{"formula": "ScWN3", "sg": "P2_1/m", "xc": "r2SCAN", "optical permittivity ε_opt": 7.47, "ionic dielectric constant": 12.6, "RI": 2.73, "optical birefringence": 0.270, "R (below E_g)": 0.216, "optical polarizability [Å³ per formula unit]": 11.3}
{"formula": "Ni2Rh13", "sg": "P-1", "xc": "r2SCAN", "shear modulus of elasticity [GPa]": 68, "elastic modulus [GPa]": 183}
{"formula": "Zr2TiPt", "sg": "P4/mmm", "xc": "r2SCAN", "ħω_p [eV]": 3.11, "v_F,rms [×10⁵ m/s]": 3.02, "ρ_0λ product [×10⁻¹⁶ Ω m²]": 16.8, "smallest intraband plasma frequency [eV]": 3.06, "maximum Drude plasma frequency [eV]": 3.13, "product of bulk resistivity and mean free path (ρ_0λ) along the optimal axis [×10⁻¹⁶ Ω m²]": 16.3}
{"formula": "Ba2EuCu3O7", "sg": "Pmmm", "xc": "r2SCAN", "shear modulus of elasticity [GPa]": 63.9, "elastic modulus [GPa]": 164, "Poisson's ratio (μ)": 0.28, "ρ [g/cm^3]": 6.95, "bulk modulus [GPa]": 120, "universal elastic anisotropy index": 0.39}
{"formula": "C4H6N4O3S2", "sg": "P-1", "case": "at 1 GPa", "xc": "HSE06+D3", "lattice constant a [Å]": 5.182, "lattice parameter b [Å]": 8.755, "c [Å]": 9.112, "ρ [g/cm^3]": 1.918, "⟨d_NN⟩ [Å]": 1.219, "shortest H–X distance (X in the first shell) [Å]": 1.020, "measured": "C4H6N4O3S2 (P-1): a = 5.318, b = 9.065, c = 9.43 Å (single crystal, single-crystal X-ray diffraction, on the paper's own axes)"}
{"formula": "YZrF6", "sg": "Fm-3m", "xc": "SevenNet-0 (machine-learned potential)", "lowest optical-branch frequency at the BZ center (negative for an imaginary mode) [cm⁻¹]": 43.93}
{"formula": "Au5In", "sg": "P4/mmm", "xc": "PET-OMAD-S (machine-learned potential)", "lowest optical-branch frequency at the BZ center (negative for an imaginary mode) [cm⁻¹]": 39.20}
{"formula": "V2WRu3", "sg": "P4/mmm", "xc": "r2SCAN", "ħω_p (intraband, unscreened) [eV]": 4.72, "lowest principal unscreened plasma frequency [eV]": 2.52, "lowest plasmon energy ħω_pl [eV]": 10.79, "solar energy absorption of an opaque layer [%]": 35, "visible transmittance T_vis at a film thickness of 10 nm [%]": 10, "hyperbolic window width [eV]": 0.00}
{"formula": "crystalline Mo3VN4/a-ZrO2", "xc": "r2SCAN with HSE06 band edges", "remark": "a learned potential made the glass; doubtful", "Schottky barrier Φ_p [eV]": 4.068}
{"formula": "AgMg2InTe4(001) slab", "sg": "I-42m", "case": "top layer a half-occupied layer of Mg, then 2 Te, from the bulk band edges", "xc": "HSE06", "surface electron affinity χ [eV]": 4.62}
{"formula": "C8H18N2NiO6", "sg": "P21", "xc": "r2SCAN+rVV10", "hull distance [meV per atom]": 86, "cohesive energy (E_coh) [eV per atom]": 4.42, "ρ [g/cm^3]": 1.82}
{"formula": "spinel MgRh2O4", "sg": "Fd-3m", "case": "at 300 K", "xc": "r2SCAN", "lattice contribution to the thermal conductivity [W/(m·K)]": 56, "monoisotopic lattice thermal conductivity [W/(m·K)]": 56, "lattice thermal conductivity κ_L for 100 nm grains [W/(m·K)]": 20, "phonon thermal diffusivity [mm²/s]": 21, "isochoric heat capacity Cv [MJ/(m³ K)]": 2.72, "heat-capacity-weighted relative anharmonic linewidth (% of phonon frequency)": 0.46}
{"formula": "CaSnI", "sg": "R-3m", "xc": "r2SCAN+rVV10", "energy separation between the two highest valence bands [eV]": 0.49}
{"formula": "Ta3Ru5", "sg": "Cmmm", "xc": "r2SCAN", "N(E_F) including spin-orbit coupling [per eV per atom]": 0.58, "binding energy per atom relative to free atoms (SOC included) [eV per atom]": 7.00}
{"formula": "orthorhombic perovskite terbium scandate", "case": "300 K", "xc": "r2SCAN", "frequency ω at which the normalized cumulative κ_L of 100 nm grains reaches 50% [cm⁻¹]": 75, "frequency ω at which the normalized cumulative κ_L of 100 nm grains reaches 90% [cm⁻¹]": 337}
{"formula": "NaTl5Br6", "sg": "C2/m", "xc": "r2SCAN+rVV10 shifted to the HSE06 gap", "static refractive index n(0)": 2.15, "optical permittivity ε_opt": 4.60, "index of refraction n for 589 nm light": 2.26, "zero-frequency electronic birefringence Δn(0)": 0.017, "double refraction for 589 nm light": 0.019, "Abbe number (ν_d)": 13}